First-principles data

Sr$_6$Zn$_2$N (P2$_1$/c)
functional: r2SCAN
V/N: 35.2 Å³ per atom

TlGaSe$_2$ (C2/c)
functional: r2SCAN+rVV10
V/N: 28.2 Å³ per atom
experiment: TlGaSe2 (I4/mcm): volume 26.01 Å³/atom (diffraction)

MoIr$_2$Co (Cmcm), under biaxial strain of +0.75% in the (001) plane
functional: SG4
V/N: 13.4 Å³ per atom

BiIn$_3$Te$_4$ (I4/mmm)
functional: r2SCAN+rVV10
V/N: 31.0 Å³ per atom

AlSi$_2$ON$_3$ (P6$_3$/m)
functional: r2SCAN
V/N: 10.7 Å³ per atom

TaNb$_3$Co$_4$Si$_4$ (P$\bar{4}$3m)
functional: r2SCAN
V/N: 14.6 Å³ per atom

Cu$_2$ZnSnO$_4$ (P2/c)
functional: r2SCAN+rVV10
V/N: 12.3 Å³ per atom

theta-TaN (P$\bar{6}$m2), under biaxial strain of -2.4% in the (10$\bar{1}$0) plane
functional: HSE06
V/N: 10.3 Å³ per atom
experiment: unstrained TaN (P-6m2): volume 10.78 Å³/atom (diffraction)

Sr2Zn2O2TeSe (P3m1)
functional: r2SCAN
V/N: 22.0 Å³ per atom

TaNiPd$_2$ (I4/mmm)
functional: LDA
V/N: 13.7 Å³ per atom

Na$_2$ZrSe$_2$S (C2/m)
functional: r2SCAN
V/N: 22.9 Å³ per atom

CsNa$_2$TlCl$_4$ (P2/m)
functional: PBEsol
V/N: 28.5 Å³ per atom

HfH2S2 (C2/m)
functional: LDA
V/N: 17.1 Å³ per atom

UTeF (P$\bar{6}$m2)
functional: r2SCAN
V/N: 23.4 Å³ per atom

SbAl$_3$N$_2$P$_2$ (P3m1)
functional: PET-OMat-S (machine-learned potential)
V/N: 16.0 Å³ per atom

Ti$_4$SnS$_{10}$ (C2/m)
functional: r2SCAN+D3(BJ)
V/N: 20.0 Å³ per atom

WVRe$_2$Te$_8$ (Imm2)
functional: r2SCAN+rVV10
V/N: 25.7 Å³ per atom

Ta$_2$Se (P4/nmm), under biaxial strain of +2% in the (001) plane
functional: r2SCAN+D3(BJ)
V/N: 19.2 Å³ per atom
experiment: unstrained Ta2Se (P4/nmm): volume 18.67 Å³/atom (diffraction)

Zr$_2$CrFe$_3$ (R$\bar{3}$m)
functional: r2SCAN
remark: not the ground state; doubtful
V/N: 15.2 Å³ per atom

KNa$_2$BN$_2$ (I4/mmm)
functional: WC
V/N: 15.2 Å³ per atom

W2CuNi (P4/mmm)
functional: TM
V/N: 13.4 Å³ per atom

Co2TmB2C (#139)
functional: r2SCAN
V/N: 10.5 Å³ per atom

K$_3$NaIrO$_6$ (R$\bar{3}$c)
functional: r2SCAN
V/N: 15.8 Å³ per atom

Ca6In5Bi (Cmmm)
functional: r2SCAN
V/N: 28.8 Å³ per atom